Laboratory data

| formula | volume of the unit cell [Å³], measured |
|---|---|
| CsCoF4 (I-4c2, Z = 20, diffraction) | 2003 |